r²SCAN+rVV10 gives C<sub>16</sub>H<sub>12</sub>ClNO<sub>2</sub>S (Cc, #9) a nitrogen 2p occupation number per atom of 3.6, a VBM-referenced center of mass of the occupied N 2p partial DOS of -5.86 eV, a sulfur 3p occupation number per atom of 3.8, a VBM-referenced center of mass of the occupied S 3p partial DOS of -3.31 eV, a chlorine 3p occupation number per atom of 5.0 and a VBM-referenced center of mass of the occupied Cl 3p partial DOS of -3.58 eV.
r2SCAN gives the Ta-Mo-Ir compound Ta<sub>6</sub>MoIr (I4/mmm, #139) a volume-normalised absorption cross-section of a small spherical particle in water over 400–700 nm of 12 μm²/μm³ and a volume-normalised absorption cross-section of a small spherical particle in water over 700–1350 nm of 4.3 μm²/μm³.
HSE12s predicts that C<sub>7</sub>H<sub>3</sub>F<sub>2</sub>As (P2<sub>1</sub>/m, #11) has an effective mass of electrons of 2.89 mₑ.
r²SCAN+U shifted to the HSE06 gap predicts that lithium iron fluoride (Li<sub>6</sub>FeF<sub>8</sub>) (Immm, #71) has a direct absorption onset at α = 10 μm⁻¹ of 8.95 eV, a linear absorption coefficient (direct transitions, 589 nm) of 0.00 per μm and an ideal solar cell efficiency for a 0.5 μm thick absorber with direct absorption only of 0.0 %.
r2SCAN predicts that rutile HfO2 (P42/mnm) has a shear elastic modulus of 109 GPa and a Young's modulus of 281 GPa. When HfO2 (P21/c) is measured, the shear modulus is 109.2 GPa (powder, sonic resonance at room temperature). When HfO2 (monoclinic, P21/c) is measured, the Young's modulus is 240 GPa (298 K).
r²SCAN+rVV10 gives CsNaPtBr6 (P312) a heat of formation of -1.0 eV per atom.
r²SCAN+U and HSE06 gives LaCrO3 (Pnma) an ε<sub>inf</sub> of 4.92, an ionic dielectric constant of 16.9, an index of refraction (n) of 2.22, a n<sub>max</sub> − n<sub>min</sub> of 0.025, an electronic zero-frequency reflectivity R(0) of 0.143 and an α<sub>e</sub> of 7.97 Å³ per formula unit.
r²SCAN+rVV10 gives Mg2MoSe3 (P4/nmm) a heat of formation of -1.0 eV per atom.
r²SCAN+U+rVV10 predicts that MoF5 (C2/m) has a bulk modulus B of 18 GPa.
r2SCAN gives the Mg-Ir-Sn compound MgIr<sub>2</sub>Sn (P4/mmm, #123) an ε<sub>2</sub> at 0.5 eV excluding the intraband (Drude) term of 34, an ε<sub>2</sub> at 0.75 eV excluding the intraband (Drude) term of 32, an ε<sub>2</sub> at 1 eV excluding the intraband (Drude) term of 31, an ε<sub>2</sub> at 1.25 eV excluding the intraband (Drude) term of 25, an ε<sub>2</sub> at 1.5 eV excluding the intraband (Drude) term of 22 and an ε<sub>2</sub> at 2 eV excluding the intraband (Drude) term of 16.
r²SCAN + spin-orbit coupling predicts that Ge1 Mg3 Te4 (I-42m, #121) has a spin-orbit-induced spin splitting in the valence band of 11 meV, a valence-band spin-splitting coefficient α of 0.28 eV Å and a conduction-electron spin splitting of 0.00 meV.
r2SCAN predicts that the (103) facet of gadolinium palladium germanide (GdPd<sub>2</sub>Ge<sub>2</sub>) (I4/mmm, #139) (Pd termination above Ge) has a sphere-integrated magnetisation of the outermost gadolinium atoms of 7.13 Bohr magnetons.
r²SCAN+DMFT at 600 K with J = 0.9 eV and a fixed double counting gives titanium chromium manganese carbide (TiCrMnC) (P4/nmm, #129) (j: 0.9, double counting: fixed, bands: r2scan, kelvin: 600) a minimum of the magnetic-ion character at the VBM and at the CBM (DMFT, 0 if gapless or if the gap is set by a wide band) of 0.00 %.
r2SCAN gives Cl1 O3 Pu1 Ti1 (C2/m, #12) a plutonium site moment of 4.26 Bohr magnetons and a titanium site moment of 0.05 Bohr magnetons.
r2SCAN gives the La-Rh-In-Sn compound La<sub>2</sub>Rh<sub>4</sub>InSn<sub>3</sub> (P-4m2, #115) an intraband plasma frequency of 3.71 eV, an rms electron group velocity at E<sub>F</sub> of 4.10 ×10⁵ m/s, a ρ<sub>0λ</sub> product of 15.7 ×10⁻¹⁶ Ω m², a smallest principal plasma frequency of 2.46 eV, a plasma frequency along the direction where it is highest of 4.20 eV and a resistivity–mean free path product along the best axis of 12.2 ×10⁻¹⁶ Ω m².
r2SCAN predicts that ScNi8 (I4/mmm) has a magnetisation μ<sub>0M</sub> of 0.46 T and a spin polarization at the Fermi level of -63 %.